formula	symmetry	system	experiment	functional	remark	result
SnBi4S7	P-3m1	-	-	vdW-DF-cx	-	average volume per atom 25 Å³/atom
LiInSn2Cl6	R3	-	-	r2SCAN+rVV10	-	effective mass of holes in the a–b plane 0.84 mₑ; hole effective mass along [001] 0.64 mₑ
HgIn<sub>4</sub>As<sub>4</sub>Se	No. 160	Pd interstitial defect	-	r2SCAN+rVV10, against HSE06's band edges	-	donor energy level below the bottom of the conduction band 0.04 eV; min(E<sub>T</sub> − E<sub>V</sub>, E<sub>C</sub> − E<sub>T</sub>) for the deepest defect level 0.04 eV
Ti5S8	C2/m	-	-	DFT (r2SCAN)	-	C44 59.0 GPa; C55 50.8 GPa; C66 51.8 GPa; C15 0.8 GPa; C25 -8.9 GPa; C35 3.6 GPa
ordered Hf<sub>0.5</sub>Zr<sub>0.5</sub>Au	No. 99	-	-	hybrid DFT (HSE06)	-	ΔH<sub>f</sub> -0.6 eV/atom
Mn<sub>2</sub>FePt	No. 123	-	-	DFT (r2SCAN)	-	ΔH<sub>f</sub> -0.3 eV/atom
amorphous Nb2O5	-	F on O's site, mean over sites	-	hybrid DFT (HSE06)	this method missed its lab check; a learned potential made the glass; only 2 of 6 sites gave a value	vertical CTL (-1 → 0) vs. VBM 3.01 eV; E<sub>CBM</sub> − ε<sub>vert</sub>(-1→0) 1.26 eV
Mg<sub>2</sub>Pd<sub>3</sub>P<sub>2</sub>	No. 12	-	-	DFT (r2SCAN)	-	rigidity modulus 36.7 GPa; Young's modulus E 99.7 GPa; Poisson ratio 0.36; theoretical density 6.45 g cm⁻³; incompressibility K 113 GPa; universal anisotropy index (5G_V/G<sub>R</sub> + K<sub>V</sub>/K<sub>R</sub> − 6) 0.84
InGa3TeSe3	Cm	-	-	PET-OMat-S+D3(BJ) (machine-learned potential)	-	shear modulus (VRH average) 16.42 GPa; isotropic Young's modulus in the Voigt–Reuss–Hill (VRH) scheme 41.15 GPa; Poisson's ratio (Voigt–Reuss–Hill average) 0.253
LiFeMo<sub>2</sub>O<sub>8</sub>	No. 2	-	-	r2SCAN+U	-	ΔH<sub>f</sub> -2.0 eV/atom
PdZn/beryllium telluride (001) Schottky junction	-	-	-	r2SCAN with HSE06 band edges	this method failed its lab check	electron injection barrier 1.74 eV; hole injection barrier 0.67 eV
enargite Cu<sub>3</sub>AsS<sub>4</sub>	-	-	volume = 18.46 Å³/atom (diffraction)	DFT (r2SCAN)	-	average volume per atom 18 Å³/atom
RbNa2YCl6	R3	-	-	PET-OMAD-S (machine-learned potential)	-	C<sub>44</sub> 7.31 GPa; Poisson's ratio (Voigt–Reuss–Hill average) 0.334; polycrystalline longitudinal sound velocity 3.164 km/s; isotropic aggregate V<sub>S</sub> 1.581 km/s; elastic Debye temperature θ<sub>D</sub> 172.6 K
NiCr2O4	Ima2	-	NiCr2O4 (spinel, Fd-3m): density = 5.27 g/cm³	r2SCAN+U	-	energy above hull (E<sub>hull</sub>) 22 meV per atom; theoretical density 5.21 g cm⁻³
V<sub>2</sub>O<sub>5</sub>	No. 62	H interstitial defect	-	r2SCAN+rVV10 with HSE06 band edges	-	free-to-bound emission linewidth at 300 K (hole capture in charge state 0) 0.44 eV
LaYO<sub>2</sub>(O<sub>2</sub>)	No. 8	-	-	DFT (r2SCAN)	-	mean linear expansion coefficient α at 1000 K 10.9 ppm/°C
indium (001)/InGaN<sub>2</sub> (010) [wurtzite (10-10)] junction	-	-	-	r2SCAN+rVV10	-	shortest nearest-neighbour distance across the interface 2.20 Å; interface dipole potential step ΔV -0.287 eV
Cs<sub>2</sub>TlSc<sub>3</sub>F<sub>12</sub>	No. 166	-	-	DFT (r2SCAN)	-	CBM effective mass 5.50 mₑ
Zn<sub>3</sub>GaAlSe<sub>6</sub>	No. 146	-	-	DFT (r2SCAN)	-	highest lattice vibrational frequency 366 cm^-1; highest long-wavelength LO phonon frequency ω<sub>LO</sub> 363 cm^-1; centroid of the phonon DOS 167 cm^-1; Debye characteristic temperature from the first moment of the phonon spectrum 321 K; largest frequency gap in the phonon band structure 73 cm^-1; zero-point energy 31.1 meV per atom
CuFeSe<sub>2</sub>	No. 111	at 300 K	-	DFT (r2SCAN)	-	κ<sub>L</sub> along a in a single 100 nm grain 1.9 W/mK; lattice thermal conductivity along the b axis within a single 100 nm grain 1.9 W/mK; intragrain lattice thermal conductivity along c for a grain size of 100 nm 1.3 W/mK
Pr<sub>3</sub>WO<sub>6</sub>(BO<sub>3</sub>)	No. 173	-	-	DFT (r2SCAN)	-	mean onsite force constant of the praseodymium atoms 212 N/m; mean onsite force constant of the tungsten atoms 662 N/m; mean onsite force constant of the boron atoms 629 N/m; mean onsite force constant of the oxygen atoms 244 N/m
amorphous Si90Sr10 oxide	-	-	-	DFT (r2SCAN)	a learned potential made the glass	dielectric constant κ (static) 4.687
Sr<sub>3</sub>Al<sub>2</sub>Sn<sub>2</sub>	No. 71	-	-	HSE06 with spin–orbit coupling	-	undoped electrical conductivity over relaxation time along the a axis at 300 K 170 ×10¹⁸ per Ω m s; undoped electrical conductivity over relaxation time along the a axis at 600 K 170 ×10¹⁸ per Ω m s; undoped electrical conductivity over relaxation time along the a axis at 900 K 170 ×10¹⁸ per Ω m s; ratio of b-axis electrical conductivity to relaxation time at 300 K without doping 170 ×10¹⁸ per Ω m s; ratio of b-axis electrical conductivity to relaxation time at 600 K without doping 170 ×10¹⁸ per Ω m s; ratio of b-axis electrical conductivity to relaxation time at 900 K without doping 160 ×10¹⁸ per Ω m s
K<sub>2</sub>AgSb<sub>3</sub>O<sub>9</sub>	No. 201	K-site Ba, in the growth that favours it most	-	r2SCAN with HSE06 band edges	further charges may be stable	charge-state 0 formation energy (E<sub>F</sub> at the VB maximum) 2.40 eV
Cs2CO3	P21/c	-	-	r2SCAN+rVV10	-	compression modulus 26 GPa
Rb<sub>2</sub>SiTe<sub>2</sub>Se	No. 12	-	-	r2SCAN+rVV10 shifted to the HSE06 gap	-	calculated energy difference ΔE (absorption onset minus band gap) 0.53 eV; E<sub>onset</sub> (direct absorption, α = 10/μm) 3.41 eV; α<sub>dir</sub>(589 nm) 0.00 per μm; limiting efficiency of a 0.5-micrometre-thick solar cell based on the direct absorption spectrum 6.0 %
hexagonal antiperovskite Ba<sub>3</sub>SbN	-	-	-	r2SCAN+rVV10	-	average Ba Bader charge 1.24 e; average Sb Bader charge -1.93 e; average N Bader charge -1.78 e
LaYRuPd	No. 216	(110)-oriented surface, 7.4 Å film	-	hybrid DFT (HSE06)	-	calculated band-gap energy 0.0 eV
CaLa<sub>2</sub>RhO<sub>6</sub>	No. 148	-2.25% biaxial strain in the (0001) plane	-	DFT (r2SCAN)	-	a 5.762 Å; cell length c 13.87 Å; theoretical density 6.455 g cm⁻³; average nearest-neighbour interatomic distance 2.077 Å; minimum first-shell distance around Rh 1.979 Å; distance from Rh to its farthest first-shell neighbor 1.979 Å
Na<sub>2</sub>ZnSnSe<sub>4</sub>	No. 121	at 4 GPa	-	DFT-PBEsol	-	average volume per atom 21 Å³/atom
KAg2UCl8	P-1	-	-	r2SCAN+U	-	energy above hull (E<sub>hull</sub>) 64 meV per atom; theoretical density 3.46 g cm⁻³
Sm2NBr2Cl	C2/m	-	-	r2SCAN+rVV10	-	average atomic basin volume of samarium from Bader analysis 17.5 Å3; average atomic basin volume of nitrogen from Bader analysis 17.7 Å3; average atomic basin volume of bromine from Bader analysis 34.6 Å3; average atomic basin volume of chlorine from Bader analysis 26.8 Å3